Calculated properties

* VMgO3 (#63), start: r²SCAN: G0W0 from r2SCAN r2SCAN+G0W0 band gap 3.59 eV, smallest same-spin direct gap from G0W0 on top of r²SCAN 3.60 eV, exchange splitting of the conduction band minimum from G0W0 on top of r2SCAN 0.00 eV, energy separation between the spin-up and spin-down valence band maxima in single-shot GW starting from r2SCAN 0.00 eV
* VCrO4-III, start: r²SCAN: G0W0 from r2SCAN r2SCAN+G0W0 band gap 3.20 eV, smallest same-spin direct gap from G0W0 on top of r²SCAN 3.36 eV, exchange splitting of the conduction band minimum from G0W0 on top of r2SCAN 0.00 eV, energy separation between the spin-up and spin-down valence band maxima in single-shot GW starting from r2SCAN 0.00 eV; vs experimental value: optical gap = 2.62 eV (from a Tauc plot for direct transitions, at room temperature, by optical absorption, on a pressed polycrystalline pellet)